DFT results

At the HSE06+SOC level, barium ditelluride (BaTe2) in I4/mcm, No. 140 shows a relaxation-time-normalized electrical conductivity of the undoped crystal at 600 K of 0.00030 ×10¹⁸ per Ω m s and a relaxation-time-normalized electrical conductivity of the undoped crystal at 900 K of 0.017 ×10¹⁸ per Ω m s.
At the r2SCAN+D3(BJ) level, C17H15NS4 in P1, No. 1 (remark: doubtful: the cell isn't fully relaxed; without LO-TO splitting) shows a highest phonon wavenumber at q = 0 (without LO–TO splitting) of 3218 cm-1.
According to r²SCAN, Pd3Ge in Pm-3m, No. 221 (remark: metallic, and in good metals electrons carry most of the heat) has a bulk-to-shear modulus ratio of 3.22, a compressional wave velocity of 4.78 km/s, a transverse speed of sound of 2.24 km/s, a mean sound speed of 2.52 km/s, a θ_Debye of 306 K and a κ_ph,min of 0.86 W/m-K.
At the r²SCAN level, Pb4Ti3TeO13 in R3m, No. 160 shows a calculated min. direct gap (incl. SOC) of 2.29 eV.
According to GFN1-xTB (tight binding), GaAl3As3Sb in P3m1, No. 156 (biaxially strained by -1.2% in the (0001) plane) has a V/N of 22.8 Å^3/atom.
According to r2SCAN with HSE06 band edges, a Sr-on-Dy antisite in double perovskite Sr2DyNbO6 has a 300 K emission peak width (FWHM) for capture of a CBM electron by the 0 charge state of 0.76 eV.
According to isotropic Eliashberg theory in PBEsol, Sc2SbO in Pmmn, No. 59 (remark: relaxed again into space group P4/nmm) has an isotropic Eliashberg T_c of 0.1 K.
According to r²SCAN, YPd5S in P4/mmm, No. 123 has a real part of the relative permittivity at 633 nm of 1.3 and an imaginary part of the dielectric constant at a wavelength of 633 nm of 20.
At the r²SCAN level, La3BS6 in Cmc21, No. 36 shows an electron effective mass of 1.30 m0.
According to HSE06, a Se self-interstitial in spinel CdSc2Se4 has a (+1/0) donor level above the valence band of 0.15 eV and a (+1/0) donor level below the conduction band of 1.21 eV.
According to r²SCAN, a pair made of Cd incorporated on the Ga sublattice and S incorporated on the N sublattice in wurtzite gallium nitride in P63mc, No. 186 has an E_bind ((Cd(Ga)-S(N))⁺¹ from Cd(Ga)⁰ + S(N)⁺¹, energy cost of separating the pair) of 0.21 eV and an E_bind ((Cd(Ga)-S(N))⁰ from Cd(Ga)⁻¹ + S(N)⁺¹, energy cost of separating the pair) of 0.56 eV.
According to HSE06, Tl4O3 in P21/m has a calculated minimum vertical gap between the valence and conduction bands of 1.54 eV, a calculated band-gap energy (incl. SOC) of 1.20 eV and a calculated min. direct gap (incl. SOC) of 1.48 eV.
According to PBEsol, LuScNb2Si2 in Ima2, No. 46 has an enthalpy of formation of -0.67 eV/atom.
At the r2SCAN+rVV10 level, Ba2Sr4Sb3F2 in I4/mmm, No. 139 shows a V/N of 31.7 Å^3/atom.
According to r²SCAN, ordered Ta0.5Nb0.5C in P4/nmm, No. 129 has a DOS near E_F (about ±0.2 eV) of 0.320 states/eV per atom.
At the r²SCAN level, Nb2GaN in P63/mmc, No. 194 shows a ρλ product along the least favorable axis of 29.7 ×10⁻¹⁶ Ω m².
According to HSE06, Pr incorporated on the Ba sublattice in ordered BaSe0.8S0.2 in Immm, No. 71 (Wyckoff position 2a (0, 0, 0)) (remark: 4f levels left out) has a (+1/0) donor level above the valence band of 2.80 eV and a (+1/0) donor level below the conduction band of 0.04 eV.
At the PBEsol level, a Sc2CoIn(110) slab in P4/mmm, No. 123 (6.7 Å thick film) shows a surface energy γ of 1.43 J m-2.
At the r2SCAN with HSE06 band edges level, MoPt2Si3 in contact with InGaP2 (110) (remark: this method failed its lab check) shows an n-type Schottky barrier height of 0.96 eV and a p-type Schottky barrier height of 0.77 eV.
According to r2SCAN+rVV10, Cs2MgZn2S4 in C2/m has a mean Bader effective charge Q_B of Cs of 0.79 e, a mean Bader effective charge Q_B of Mg of 1.70 e, a mean Bader effective charge Q_B of Zn of 0.90 e and a mean Bader effective charge Q_B of S of -1.27 e.
At the r²SCAN level, CaYNb2O7 in Imma shows a V_zz at the Ca nucleus of -6.96 ×10²¹ V/m², a calcium electric field gradient (EFG) asymmetry parameter of 0.18, a modulus of the calcium nuclear quadrupole coupling e²Qq/h of 6.86 MHz, a highest pure quadrupole resonance frequency of calcium of 1.47 MHz, a V_zz at the Y nucleus of -15.8 ×10²¹ V/m² and an yttrium electric field gradient (EFG) asymmetry parameter of 0.18.
According to PBEsol, TiRh2In in P4/mmm, No. 123 has a frequency of the lowest Γ-point optical mode (negative values denote imaginary frequencies) of 122.5 cm-1.
According to r²SCAN, Mg12CuIn3 in P4/mmm, No. 123 has a ρλ product along the least favorable axis of 14.8 ×10⁻¹⁶ Ω m².
At the PBEsol+U level, GeTa3(PO4)6 in R3, No. 146 (remark: without LO-TO splitting) shows a highest phonon wavenumber at q = 0 (without LO–TO splitting) of 1227 cm-1.
According to r²SCAN, SrPtF6 in P-31c, No. 163 (remark: without LO-TO splitting) has a highest phonon wavenumber at q = 0 (without LO–TO splitting) of 633 cm-1.
According to PBEsol, I substituting for S in wurtzite CdS in P63mc (1 in 24) has a calculated largest gap near E_F of 1.052 eV and a calculated E_LUMO − E_HOMO of 0.000 eV. Experimentally, undoped CdS (P63mc) has a band gap of 2.58 eV (at 1.3 K).
At the MACE-MPA-0 (machine-learned potential) level, CrCo2Ru in I-4m2, No. 119 shows a bulk modulus of 224 GPa.
According to r²SCAN, Ca2CuAl in Amm2, No. 38 has a ρλ product along the least favorable axis of 30.4 ×10⁻¹⁶ Ω m².
At the r²SCAN level, Mg6Ge2Si in P-62m shows an enthalpy of formation of -0.21 eV/atom.
According to HSE06, C2H5Cu2N5O5S in P21/c, No. 14 has a highest Cu on-site moment magnitude within atom-centered spheres of 0.74 μ_B.
At the r²SCAN level, Y3NiSn3Ge2 in P-62m shows an enthalpy of formation of -0.63 eV/atom.
According to r²SCAN, indium (In) in I41/acd, No. 142 has a N(E_F) of 0.45 per eV per atom.